orthorhombic Zr3SiSe (space group #63), +0.8% equibiaxial strain in (001); MACE-MPA-0 (machine-learned potential); lowest q = 0 optical phonon frequency ν_opt (minus sign if imaginary): 61.09 cm-1
orthorhombic Ba2InGaSe5 (space group #36); r2SCAN+rVV10; Ga quadrupolar coupling magnitude: 13.9 MHz; highest nuclear quadrupole resonance frequency of gallium: 7.52 MHz
cubic Rb2NiMnBr6 (space group #225); hybrid DFT (HSE06); largest unsigned sphere-projected magnetic moment among manganese sites: 4.48 Bohr magnetons; largest unsigned sphere-projected magnetic moment among nickel sites: 1.61 Bohr magnetons
orthorhombic MgMoO4 (space group #63); hybrid DFT (HSE06); calculated band-gap energy: 5.43 eV [expt.: MgMoO4 (C2/m): band gap 4.97 eV (single crystal, optical absorption edge)]
Pt3Au5 (space group Cmmm); DFT (r2SCAN); volume-specific absorption cross-section σ_abs/V of a small sphere in H₂O (400–700 nm): 19 μm²/μm³; volume-specific absorption cross-section σ_abs/V of a small sphere in H₂O (700–1350 nm): 4.5 μm²/μm³
monoclinic Ag4OF2 (space group #12), (001) surface plane, top layer half a layer of O, then Ag; DFT (r2SCAN); γ_surf: 0.59 J m-2
tetragonal CaIr2GaAs (space group #129); DFT (r2SCAN); Ca 3d projected DOS at the Fermi level (states/eV per Ca atom): 0.23; Ir 5d projected DOS at the Fermi level (states/eV per Ir atom): 0.35; Ga 4s projected DOS at the Fermi level (states/eV per Ga atom): 0.041; Ga 4p projected DOS at the Fermi level (states/eV per Ga atom): 0.38; As 4s projected DOS at the Fermi level (states/eV per As atom): 0.026; As 4p projected DOS at the Fermi level (states/eV per As atom): 0.21
monoclinic Tl2Pb2S3 (space group #12); r2SCAN+rVV10; hole effective mass (harmonic mean over directions): 0.215 m₀
C5H8ClN3 (space group C2/m); r2SCAN+rVV10; C46: -1.1 GPa
usovite-type Ba2CaCuFe2F14; r2SCAN+U and HSE06; position of the strongest infrared absorption band: 506 cm-1; infrared intensity I_IR of the strongest IR-active phonon: 756 km/mol; total integrated IR intensity: 5398 km/mol; ω_LO,max: 589 cm-1
monoclinic SrPb5Te6 (space group #12); DFT (r2SCAN); electron effective mass: 0.18 m₀
tetragonal LuB2C2 (space group #127), copper dissolved at low concentration; DFT (r2SCAN); E_sol(Cu): 1.77 eV; solution energy of Cu at the solubility limit: 1.78 eV; Cu impurity relaxation volume Ω_rel: 2.0 Å^3; change in heat of solution ΔH_sol on going from the elemental reference to saturation: 0.01 eV
orthorhombic Re2AlB2 (space group #65); r2SCAN+rVV10; net spin moment: 0.00 μB/atom
alpha-Co (space group #194); DFT (r2SCAN); imaginary part of the interband dielectric function at 3 eV: 14; imaginary part of the interband dielectric function at 5 eV: 4.1
rhombohedral PdAu8Al6 (space group #148); DFT (r2SCAN); bare intraband plasma frequency ħω_p: 5.48 eV; minimum unscreened plasma energy over polarizations: 5.43 eV; negative of the ratio of the real to the imaginary part of the permittivity at 633 nm: 0.53; solar absorptivity of the opaque material: 28 %; visible light transmittance of a 10 nm film: 18 %; hyperbolic bandwidth: 0.00 eV
MoSi2-type Ti2Pd (space group I4/mmm), -1.5% uniaxial strain along [100]; DFT (r2SCAN); c lattice constant: 10.03 Å; crystal density: 7.054 g/cc; average nearest-neighbour interatomic distance: 2.730 Å; shortest Pd–neighbor distance in the first coordination shell: 2.730 Å; distance from palladium to the furthest atom in its first coordination sphere: 2.730 Å; average transverse strain: 0.555 % [expt.: unstrained Ti2Pd (C11b, I4/mmm): a = 3.09, c = 10.084 Å]
LaNiZn (space group C2/m); DFT (r2SCAN); average volume of lanthanum atoms by Bader partitioning: 22.8 Å^3; average volume of nickel atoms by Bader partitioning: 18.0 Å^3; average volume of zinc atoms by Bader partitioning: 18.9 Å^3
glassy O0.6667Ti0.3333, Pb substituting for Ti; hybrid DFT (HSE06) (remark: this method failed its lab check; a learned potential made the glass); std. dev. of the +1/0 charge transition level (above VBM, over sites): 0.31 eV; std. dev. of the 0/-1 charge transition level (above VBM, over sites): 0.20 eV; std. dev. of the -1/-2 charge transition level (above VBM, over sites): 0.34 eV; std. dev. of the 0/-2 charge transition level (above VBM, over sites): 0.14 eV
trigonal Hf2SnS4Te2 (space group #156), -0.8% equibiaxial strain in (0001); r2SCAN+D3(BJ); strain perpendicular to the (0001) plane: 0.422 %
rhombohedral CrI3 (space group #148); r2SCAN+SOC; magnetocrystalline anisotropy K: 0.39 MJ/m³; magnetocrystalline anisotropy energy: 0.34 meV per magnetic atom; magnetocrystalline anisotropy field μ₀H_A: 3.9 T; hardness parameter κ: 2.77; theoretical (BH)_max: 13 kJ/m³; spin contribution to the magnetization: 0.25 T [expt.: saturation magnetisation 0.269 T (BiI3 type); CrI3 (P3112): magnetic anisotropy constant 0.31 MJ/m³ (1.5 K, K1)]
rhombohedral Na3RhPu3S8 (space group #166); DFT (r2SCAN); occupied S 3p band center relative to the Fermi level: -3.09 eV
orthorhombic Ti6RhC4 (space group #63); DFT (r2SCAN); average volume per atom: 11.9 A^3/atom
Ca2In2S5 (space group P-3m1), electrons; HSE06+SOC; thermopower S with 1e+18 carriers/cm³ at 300 K: -318 μV K⁻¹; thermopower S with 1e+19 carriers/cm³ at 300 K: -142 μV K⁻¹; thermopower S with 1e+20 carriers/cm³ at 300 K: -37 μV K⁻¹
V2MoO8 (space group Cm); r2SCAN+rVV10; electron density-of-states effective mass: 3.0 m₀; N_C (300 K): 1.3e+20 cm^-3; energy offset of the second conduction band from the first: 1.27 eV; hole effective mass m_p*: 2.8 m₀; hole density-of-states effective mass: 4.3 m₀; 300 K effective density of valence-band states N_V: 2.2e+20 cm^-3